DFT results

[r2SCAN] LuVO3 perovskite: maximum local moment m_max = 1.50 Bohr magnetons, net magnetization = 0.43 T, E(lowest non-FM order) − E(FM) = 7 meV per magnetic atom [measured: ordered moment 1.2 μB (single crystal, for V, single-crystal neutron diffraction and spherical neutron polarimetry)]
[r2SCAN] Ba2Sc6Te9 (P-62m) (remark: the magnetic order is undecided): maximum local moment m_max = 0.23 Bohr magnetons, net magnetization = 0.00 T, absolute spin polarisation at the Fermi level = 0.00 %, E(lowest non-FM order) − E(FM) = 0.0 meV per magnetic atom
[r²SCAN+rVV10] MnCuZnP2 (Cm): maximum local moment m_max = 3.74 Bohr magnetons, net magnetization = 0.03 T, absolute spin polarisation at the Fermi level = 16 %, E(lowest non-FM order) − E(FM) = -107 meV per magnetic atom
[r2SCAN] Y2CuHfO6 (Ibca): maximum local moment m_max = 0.66 Bohr magnetons, net magnetization = 0.00 T, E(lowest non-FM order) − E(FM) = -2 meV per magnetic atom
[r2SCAN] YbFe6Ge6 (P6/mmm): maximum local moment m_max = 2.56 Bohr magnetons, net magnetization = 0.00 T, absolute spin polarisation at the Fermi level = 0.00 %, E(lowest non-FM order) − E(FM) = -23 meV per magnetic atom [measured: ordered moment 1.72 μB (for Fe, 1.5 K, powder neutron diffraction)]
[r²SCAN+rVV10] Ba3O2 (P4/nmm) (remark: the magnetic order is undecided): maximum local moment m_max = 0.01 Bohr magnetons, net magnetization = 0.01 T, absolute spin polarisation at the Fermi level = 9 %
[r2SCAN] magnetite (Fe3O4) (Fd-3m): maximum local moment m_max = 3.62 Bohr magnetons, net magnetization = 0.64 T, absolute spin polarisation at the Fermi level = 100 %, E(lowest non-FM order) − E(FM) = -241 meV per magnetic atom [measured: ordered moment 4 μB (powder, for Fe, 298 K, A (tetrahedral) site, room temperature uncertain), saturation magnetisation 0.603 T (inverse spinel, saturation)]
[r2SCAN] La3MnRuS7 (P2_1): maximum local moment m_max = 4.21 Bohr magnetons, net magnetization = 0.00 T, E(lowest non-FM order) − E(FM) = -55 meV per magnetic atom
[r2SCAN] MnCo7 (Im-3m): maximum local moment m_max = 3.40 Bohr magnetons, net magnetization = 2.19 T, absolute spin polarisation at the Fermi level = 59 %, E(lowest non-FM order) − E(FM) = 188 meV per magnetic atom
[r2SCAN] BaV2Sb2 (Pm): maximum local moment m_max = 1.92 Bohr magnetons, net magnetization = 0.00 T, absolute spin polarisation at the Fermi level = 1 %
[HSE06] NaMn3CrSe5 (Ama2): maximum local moment m_max = 4.46 Bohr magnetons, net magnetization = 0.00 T, E(lowest non-FM order) − E(FM) = -64 meV per magnetic atom
[r2SCAN] BaPt2O6 (P-31m): maximum local moment m_max = 0.31 Bohr magnetons, net magnetization = 0.00 T, absolute spin polarisation at the Fermi level = 0.00 %, E(lowest non-FM order) − E(FM) = -6 meV per magnetic atom
[r²SCAN+rVV10] CoGa2VTe6 (P2/m): maximum local moment m_max = 2.15 Bohr magnetons, net magnetization = 0.00 T, absolute spin polarisation at the Fermi level = 0.00 %, E(lowest non-FM order) − E(FM) = -16.7 meV per magnetic atom
[r²SCAN+rVV10] SrCa3Al2Ge2O12 (R3m): maximum local moment m_max = 0.05 Bohr magnetons, net magnetization = 0.03 T, absolute spin polarisation at the Fermi level = 4 %
[r2SCAN] Ga2VO4 (Imma): maximum local moment m_max = 2.08 Bohr magnetons, net magnetization = 0.00 T, absolute spin polarisation at the Fermi level = 0.00 %, E(lowest non-FM order) − E(FM) = -115 meV per magnetic atom
[r2SCAN] FeCo3Ge (R-3m): maximum local moment m_max = 3.06 Bohr magnetons, net magnetization = 1.49 T, absolute spin polarisation at the Fermi level = 4 %, E(lowest non-FM order) − E(FM) = 92 meV per magnetic atom
[r2SCAN] NaCaNi2H6 (Fm-3m): maximum local moment m_max = 0.44 Bohr magnetons, net magnetization = 0.00 T, absolute spin polarisation at the Fermi level = 0.00 %, E(lowest non-FM order) − E(FM) = -11 meV per magnetic atom
[r²SCAN+U] CoNbF6 (P-1): maximum local moment m_max = 2.62 Bohr magnetons, net magnetization = 0.00 T, E(lowest non-FM order) − E(FM) = -4 meV per magnetic atom
[r2SCAN] LaCu3O4 (Pm-3n): maximum local moment m_max = 0.38 Bohr magnetons, net magnetization = 0.00 T, absolute spin polarisation at the Fermi level = 0.00 %, E(lowest non-FM order) − E(FM) = -10 meV per magnetic atom
[r²SCAN+U] MnSc2O4 (Fd-3m): maximum local moment m_max = 4.12 Bohr magnetons, net magnetization = 0.00 T, E(lowest non-FM order) − E(FM) = -6 meV per magnetic atom
[r²SCAN+rVV10] GdLuI6 (R3) (remark: the magnetic order is undecided): maximum local moment m_max = 7.01 Bohr magnetons, net magnetization = 0.24 T, E(lowest non-FM order) − E(FM) = 0.0 meV per magnetic atom
[r²SCAN+U] GeV3O9 (P4/ncc): maximum local moment m_max = 0.67 Bohr magnetons, net magnetization = 0.00 T, E(lowest non-FM order) − E(FM) = -2 meV per magnetic atom
[r²SCAN+rVV10] NaSn6Ge24MoTe32 (Cm) (remark: the magnetic order is undecided): maximum local moment m_max = 2.20 Bohr magnetons, net magnetization = 0.02 T, E(lowest non-FM order) − E(FM) = 0.0 meV per magnetic atom
[r²SCAN+U+rVV10] Co2B6O9F3(NO3) (R3) (remark: the magnetic order is undecided): maximum local moment m_max = 2.65 Bohr magnetons, net magnetization = 0.29 T, E(lowest non-FM order) − E(FM) = 0.0 meV per magnetic atom